{"compound": "KBaP", "space_group": "Pnma", "method": "r2SCAN+rVV10", "ΔHf [eV atom⁻¹]": -0.87}
{"compound": "LaSeI", "space_group": "P2_1/c", "method": "PBE", "ΔHf [eV atom⁻¹]": -1.82}
{"compound": "K5Tl3Gd2O10", "space_group": "R-3m", "method": "r2SCAN", "ΔHf [eV atom⁻¹]": -1.87}
{"compound": "cubic Laves phase LuAl2", "space_group": "Fd-3m", "method": "r2SCAN+rVV10", "ΔHf [eV atom⁻¹]": -0.55}
{"compound": "Sr2GaRuO6", "space_group": "P4/mmm", "method": "r2SCAN", "ΔHf [eV atom⁻¹]": -2.27}
{"compound": "BaPtBi", "space_group": "P6_3/mmc", "method": "r2SCAN", "ΔHf [eV atom⁻¹]": -0.87}
{"compound": "Ti3Nb3HgIn", "space_group": "R3", "method": "r2SCAN", "ΔHf [eV atom⁻¹]": -0.08}
{"compound": "Al3S2", "space_group": "R32", "method": "LDA", "ΔHf [eV atom⁻¹]": -0.20}
{"compound": "HfTaB2P", "space_group": "P3m1", "method": "r2SCAN", "ΔHf [eV atom⁻¹]": -1.00}
{"compound": "Al2CrBO6", "space_group": "P2_1", "method": "r2SCAN+U", "ΔHf [eV atom⁻¹]": -2.92}
{"compound": "Na4AsI", "space_group": "P4/mmm", "method": "r2SCAN+rVV10", "ΔHf [eV atom⁻¹]": -0.82}
{"compound": "BaPd12B4", "space_group": "Im-3", "method": "r2SCAN", "ΔHf [eV atom⁻¹]": -0.21}
{"compound": "GdMg5Bi4", "space_group": "P-3m1", "method": "r2SCAN+rVV10", "ΔHf [eV atom⁻¹]": -0.42}
{"compound": "K2PdBr4 (potassium tetrabromopalladate(II))", "space_group": "P4/mmm", "lab value": "formation enthalpy -938.1 kJ/mol, or -1.389 eV/atom (298.15 K, National Bureau of Standards selected thermochemical value)", "method": "r2SCAN+rVV10", "ΔHf [eV atom⁻¹]": -1.32}
{"compound": "Tm2NiPd3In2", "space_group": "Pn-3m", "method": "r2SCAN", "ΔHf [eV atom⁻¹]": -0.78}
{"compound": "CsBr2Cl", "space_group": "Pmma", "method": "r2SCAN+rVV10", "ΔHf [eV atom⁻¹]": -1.16}
{"compound": "Ba5O2(O2)3", "space_group": "I4/mmm", "method": "r2SCAN", "ΔHf [eV atom⁻¹]": -2.26}
{"compound": "ordered CdAuI2.5Br0.5", "space_group": "F222", "method": "PBE", "ΔHf [eV atom⁻¹]": -0.42}
{"compound": "Li2BeGeO4", "space_group": "I-4", "method": "r2SCAN+rVV10", "ΔHf [eV atom⁻¹]": -2.39}
{"compound": "Al3NAs2", "space_group": "I-4m2", "method": "PBEsol", "ΔHf [eV atom⁻¹]": -0.50}
{"compound": "defect chalcopyrite mercury thiogallate", "space_group": "I-4", "method": "r2SCAN", "ΔHf [eV atom⁻¹]": -0.68}
{"compound": "Lu3S3I2Br", "space_group": "Pmmn", "method": "PBE", "ΔHf [eV atom⁻¹]": -1.83}
{"compound": "HgS (mercury sulfide)", "space_group": "P6_3/mmc", "lab value": "HgS (red, P3121): formation enthalpy -58.6 kJ/mol (298 K)", "method": "LAK", "remark": "doubtful: it includes the strain energy of another functional's geometry", "ΔHf [eV atom⁻¹]": 0.26}
{"compound": "ordered NiS0.5Se0.5", "space_group": "P4mm", "method": "r2SCAN", "remark": "doubtful: it includes the strain energy of another functional's geometry", "ΔHf [eV atom⁻¹]": -0.29}
{"compound": "Sr3HfBi5", "space_group": "P6_3/mcm", "method": "r2SCAN+rVV10", "ΔHf [eV atom⁻¹]": -0.73}
{"compound": "AcPd2Cd2", "space_group": "I4/mmm", "method": "r2SCAN", "ΔHf [eV atom⁻¹]": -0.63}
{"compound": "Ca2BC2N2(CN)", "space_group": "R3m", "method": "r2SCAN", "ΔHf [eV atom⁻¹]": -0.29}
{"compound": "ThIrCl", "space_group": "P4/nmm", "method": "r2SCAN+rVV10", "ΔHf [eV atom⁻¹]": -1.50}
{"compound": "RaThO3", "space_group": "P4/mbm", "method": "r2SCAN", "ΔHf [eV atom⁻¹]": -3.55}
{"compound": "TiCl3 (titanium trichloride)", "space_group": "Cc", "lab value": "TiCl3 (R-3): formation enthalpy -721.3 kJ/mol, or -1.869 eV/atom (powder, 298.15 K, solution calorimetry combined with heat of formation of TiCl4(liq))", "method": "r2SCAN+U+rVV10", "ΔHf [eV atom⁻¹]": -1.85}
{"compound": "Pt2Si3", "space_group": "P-3m1", "method": "PBEsol", "ΔHf [eV atom⁻¹]": -0.40}
{"compound": "Ti2CO", "space_group": "P4/mmm", "system": "spin-unpolarized", "method": "PBE", "ΔHf [eV atom⁻¹]": -1.68}